Calculated properties

Calculations on Mg6ZnIn in P4/mmm with r²SCAN yield a CIELAB lightness L* of 94, a redness (a*) of 3, a CIELAB yellow-blue coordinate b* of 0.00 and a metric chroma C*_ab of 3.
With r²SCAN, we obtain for Sn3Ge in P-4m2 a mean coefficient of linear thermal expansion at 100 K of 3.9 ppm/°C, a mean coefficient of linear thermal expansion at 200 K of 6.1 ppm/°C, a mean coefficient of linear thermal expansion at 300 K of 6.7 ppm/°C, a mean coefficient of linear thermal expansion at 400 K of 6.9 ppm/°C, a mean coefficient of linear thermal expansion at 500 K of 7.1 ppm/°C and a mean coefficient of linear thermal expansion at 700 K of 7.2 ppm/°C.
Calculations on Y2Pt8As in Amm2 with r²SCAN yield a maximum ρλ over the transport axes of 27.4 ×10⁻¹⁶ Ω m².
With Boltzmann equation in r2SCAN+rVV10, we obtain for CuAlTe2 in I-42d a fraction of the phonon thermal conductivity carried by interband tunneling at 300 K (r2SCAN BTE) of 0.99 %, a r2SCAN Boltzmann-transport lattice thermal conductivity anisotropy (highest/lowest direction) at 300 K of 1.04, a smallest principal value of the lattice thermal conductivity tensor at 300 K from the Boltzmann transport equation with r²SCAN of 10.71 W/mK, an average phonon linewidth-to-frequency ratio at 300 K from the Boltzmann transport equation with r2SCAN of 0.92 % and a direction-averaged lattice thermal conductivity κ_L at 300 K from dispersion-corrected r2SCAN of 11.0 W/mK. As measured, CuAlTe2 (I-42d) has a thermal conductivity of 0.0325 W/(cm K) (chalcopyrite).
Calculations on C20H20AgF6N4P in I-4 with r2SCAN+rVV10 yield a number of electrons in occupied 2p states per N atom of 3.6, a N 2p-band center vs. VBM (occupied states) of -4.91 eV, a number of electrons in occupied 1s states per H atom of 0.7, a H 1s-band center vs. VBM (occupied states) of -6.61 eV, a number of electrons in occupied 2p states per F atom of 5.6 and a F 2p-band center vs. VBM (occupied states) of -5.37 eV.
Calculations on Hf8MnNi2 in C2/m with r²SCAN yield a magnetization M of 0.00 μB/atom.
Calculations on Cu3RuO6 in R-3 with r2SCAN+U yield a shortest Ru–O distance of 1.91 Å and a shortest Cu–O distance of 1.93 Å.
Calculations on Cs5IBr4 in Immm with r2SCAN+rVV10 yield a shortest Cs–Br distance of 3.59 Å and a shortest Cs–I distance of 3.67 Å.
With r2SCAN+rVV10 with HSE06 band edges, we obtain for GeS(100) covered by TiAl(001) (remark: this method failed a lab check: a barrier's change between two metals on one substrate) a Φ_Bn of 1.02 eV and a Φ_Bp of 0.669 eV.
Calculations on N-Nb2O5 in C2/m (+2% biaxial strain in the (001) plane, other dimensions held) with HSE06 yield a theoretical minimum direct band gap of 3.526 eV, an E_strain of 15.23 meV/atom and an average in-plane stress (σ_xx + σ_yy)/2 (tensile > 0) of 8.220 GPa. Experimentally, unstrained Nb2O5 (orthorhombic T-phase, Pbam) has a band gap of 3.42 eV (powder, UV-vis spectroscopy).
Calculations on Ag5Mn4Ga5CrTe15 in Cm (temperature: 300) with Boltzmann equation in r2SCAN yield an average phonon linewidth-to-frequency ratio at 300 K from the Boltzmann transport equation with r2SCAN of 2.42 %.
With r²SCAN, we obtain for La6SnBi (100) in P4/mmm (4 La termination above La2SnBi) an E_vac − E_F of 2.97 eV.
With r²SCAN, we obtain for ScZrInAl in P4mm an elastic stiffness constant C11 of 121 GPa, an elastic stiffness constant C12 of 69.7 GPa, an elastic stiffness constant C13 of 70.1 GPa, an elastic stiffness constant C33 of 137 GPa, an elastic stiffness constant C44 of 74.5 GPa and an elastic stiffness constant C66 of 41.3 GPa.
Calculations on C25H28O4 in P1 with r2SCAN+rVV10 yield an elastic stiffness constant C45 of -3.2 GPa, an elastic stiffness constant C46 of 0.8 GPa and an elastic stiffness constant C56 of -0.7 GPa.
With r2SCAN with HSE06 band edges, we obtain for substitutional oxygen on the phosphorus site in BeSiAsP in Cc (in the growth that favours it most) an E_form at the VBM (q = +1) of 2.44 eV, an E_form at the VBM (q = 0) of 3.49 eV and an E_form at the VBM (q = -1) of 4.74 eV.
With SCAN, we obtain for ordered Sc0.25In0.5Al0.25N in Amm2 (at 12 GPa) a theoretical band gap of 1.85 eV.
With HSE06, we obtain for K2ZnSiTe4 in I-42m a theoretical direct band gap of 1.77 eV, a bandgap calculated with spin–orbit coupling (SOC) of 1.43 eV and a theoretical minimum vertical band gap in the presence of SOC of 1.75 eV.
With r²SCAN, we obtain for TmWO4Br in P-1 a number of electrons in occupied 5d states per Tm atom of 1.2, a Tm 5d-band center vs. VBM (occupied states) of -3.99 eV, a number of electrons in occupied 5d states per W atom of 3.1, a W 5d-band center vs. VBM (occupied states) of -5.33 eV, a number of electrons in occupied 2p states per O atom of 4.8 and an O 2p-band center vs. VBM (occupied states) of -3.82 eV.
Calculations on BaAs2 in Pc with r2SCAN+rVV10 and r2SCAN yield a position of the strongest infrared absorption band of 115 cm^-1, an intensity of the strongest IR band of 72.5 km/mol, a total intensity of the IR-active modes of 349 km/mol and a maximum polar LO phonon wavenumber of 246 cm^-1.
With r²SCAN, we obtain for SrCdTc2O8 in I-4 a ΔH_f of -1.85 eV per atom.
Calculations on calcite-type GaBO3 with HSEsol yield a theoretical direct band gap of 6.48 eV.
Calculations on FeCo6Ge in P-6m2 with r²SCAN yield an unscreened plasma energy of the conduction electrons of 4.57 eV, an unscreened plasma energy (minimum over polarisation directions) of 4.27 eV, a −ε_1/ε_2 at 633 nm of 0.26, an opaque-surface solar absorptance α_sol of 33 %, a T_vis of a 10 nm film of 16 % and an average interband ε₂ between 800 and 2500 nm of 53.
With r²SCAN, we obtain for Ca2PN3 (001) in Cmce (N termination above Ca, from the bulk band edges) a CBM depth below vacuum of 1.19 eV.
Calculations on Ag3In in Pmmn with TM yield a N(E) within ~0.2 eV of E_F of 0.316 states/eV per atom.